Task: give the experimental result for CaCu3Ti4O12 (Im-3, 40 atoms per cell, ceramic, XRD).
Answer: volume of the conventional unit cell 404.8 Å³, or 10.12 Å³ per atom

Q: What volume of the conventional unit cell has been measured for Ni3Se2 (R32, hexagonal axes, 15 atoms per cell, single crystal, single-crystal X-ray diffraction)?
A: 228.1 Å³, or 15.21 Å³ per atom.

Q: What volume of the conventional unit cell has been measured for Au2HgP2 (Cmcm, 20 atoms per cell, X-ray diffraction)?
A: 409.1 Å³, or 20.45 Å³ per atom.

Task: give the experimental result for BP (F-43m, Z = 4, 300 K).
Answer: volume of the conventional unit cell 93.58 Å³, or 11.70 Å³ per atom